Tl2CS3 (space group No. 15) | r²SCAN+rVV10 | root-mean-square displacement of thallium atoms along a at 298 K: 0.195 Å | rms vibrational amplitude of Tl in the b direction at 298 K: 0.203 Å | square root of the c-axis mean-square displacement (MSD) of Tl at 298 K: 0.180 Å | root-mean-square displacement of carbon atoms along a at 298 K: 0.139 Å | rms vibrational amplitude of C in the b direction at 298 K: 0.152 Å | square root of the c-axis mean-square displacement (MSD) of C at 298 K: 0.147 Å
SnTeSe4 (space group No. 10) | HSE06 + SOC | undoped electrical conductivity over relaxation time along the third principal axis at room temperature: 0.021 ×10¹⁸ per Ω m s | undoped electrical conductivity over relaxation time along the third principal axis at 600 K: 0.55 ×10¹⁸ per Ω m s | undoped electrical conductivity over relaxation time along the third principal axis at 900 K: 2.0 ×10¹⁸ per Ω m s
V8N (space group No. 136) | r²SCAN | bare plasma frequency ω_pl: 3.77 eV | Fermi-surface rms average of v_F: 2.64 ×10⁵ m/s | product of resistivity and mean free path: 9.64 ×10⁻¹⁶ Ω m² | smallest intraband plasma frequency: 3.07 eV | largest principal value of ω_p: 4.87 eV | ρ_0λ along the best axis: 5.92 ×10⁻¹⁶ Ω m²
Sr4GeSI2 (space group P2/m) | r²SCAN | V/N: 35.6 Å^3/atom
La6SnP2Te3 (space group No. 12) | r²SCAN+rVV10 | worst-axis ρ_0λ: 39.9 ×10⁻¹⁶ Ω m²
CaAl2O4 (space group P21/c) | r²SCAN | C44: 43.2 GPa | C55: 54.7 GPa | C66: 46.0 GPa | C15: 0.7 GPa | C25: -7.9 GPa | C35: 10.6 GPa
W3Mo13 (space group Amm2) | r²SCAN | G: 135 GPa | Young's modulus (Y): 350 GPa
amorphous Si24B67N9 (at.%, 2.292 g/cm3) | r²SCAN+rVV10 (remark: a learned potential made the glass) | k_min(300 K) in the Cahill-Pohl model: 1.6 W/(m·K) | Cahill–Pohl κ_min(T → ∞): 2.4 W/(m·K) | longitudinal sound velocity: 9.74 km/s | transverse sound velocity: 5.88 km/s
Rb3ZnSn4 (space group No. 59) | r²SCAN | formation energy per atom: -0.27 eV per atom
CdZnSe2 (space group C2) | HISS | calculated width of the largest electronic gap close to E_F: 2.228 eV | calculated E_LUMO − E_HOMO: 2.228 eV; vs lab value: CdZnSe2 (alloy, F-43m): band gap = 2.1 eV (experimental value quoted from Adachi's 2009 compilation)
LuAlO3 (space group Pnma) | r²SCAN | electron polaron level depth (E_CBM − ε_pol): 1.82 eV | E_ST (electron): 0.49 eV | Lu-site electron polaron level below the conduction band edge: 1.82 eV
MgMnCoPt (space group P-42m), -1% biaxial strain in the (100) plane | r²SCAN | unit-cell edge length c: 6.112 Å | mass density: 9.835 g/cm^3 | mean nearest-neighbour (NN) spacing: 2.593 Å | distance from manganese to the closest atom in its first coordination shell: 2.544 Å | maximum first-shell Mn–neighbour separation r_max: 3.206 Å | (100) out-of-plane strain: 1.478 %
ZrSc (space group No. 57), periodic 2/2 multilayer | HISS | calculated band gap: 0.00 eV
KTaS5 (space group No. 14), F-on-S substitution (FS), on the 4e position, fractional coordinates 0.45, 0.08, 0.05 | HSE (remark: further charges may be stable) | transition level (+/-) above E_v: 1.40 eV | transition level (+/-) below E_c: 1.03 eV
ScNbW4 (space group No. 216) | r²SCAN | density of states at the Fermi level: 0.34 per eV per atom
AsF3 (space group No. 33) | r²SCAN+rVV10 | energy above the hull (EAH): 0.0 meV/atom | atomisation energy per atom: 3.73 eV per atom | mass density: 3.65 g/cm^3
CaAl2O(BO3)2 (space group R-3c) | r²SCAN | modulus of the aluminum nuclear quadrupole coupling e²Qq/h: 11.1 MHz | max. NQR freq. (Al): 3.32 MHz | zz component of the B electric-field-gradient tensor in its principal axis system: 2.72 ×10²¹ V/m² | asymmetry parameter η of the B EFG tensor: 0.00 | modulus of the boron nuclear quadrupole coupling e²Qq/h: 2.67 MHz | max. NQR freq. (B): 1.34 MHz
Ca4Ag5Sn3 (space group No. 8) | r²SCAN | formation energy per atom: -0.48 eV per atom
Tl4NpSe4 (space group C2/m) | r²SCAN+rVV10 | depth of the opposite-spin VBM below the overall VBM: 0.26 eV | opposite-spin conduction band edge above the CBM: 0.70 eV
Cs2TiF6 (space group No. 225), mobile electrons | r²SCAN + SOC (remark: The electrons are so heavy that they may hop rather than move in bands, which the calculation assumes) | Seebeck coefficient (1e+18 cm⁻³ doping, 300 K): -834 uV/K | Seebeck coefficient (1e+19 cm⁻³ doping, 300 K): -636 uV/K | Seebeck coefficient (1e+20 cm⁻³ doping, 300 K): -437 uV/K | Seebeck coefficient (1e+21 cm⁻³ doping, 300 K): -238 uV/K
Fe3MoO6 (space group No. 2) | r²SCAN+U | magnetization M: 0.00 Bohr magnetons per atom
BaGaAlTe4 (space group No. 125) | DD-r²SCANH+SOC | calculated minimum vertical band gap: 1.883 eV
Ca7In3N2 (space group No. 65) | r²SCAN (remark: metallic, and in good metals electrons carry most of the heat) | B/G: 1.42 | longitudinal wave speed c_L: 5.04 km/s | shear wave velocity: 3.03 km/s | mean sound velocity v_m: 3.35 km/s | Θ_D: 343 K | minimum lattice thermal conductivity κ_min: 0.73 W/(m·K)
Ag3AlGe2 (space group No. 65) | r²SCAN | V/N: 18.9 Å^3/atom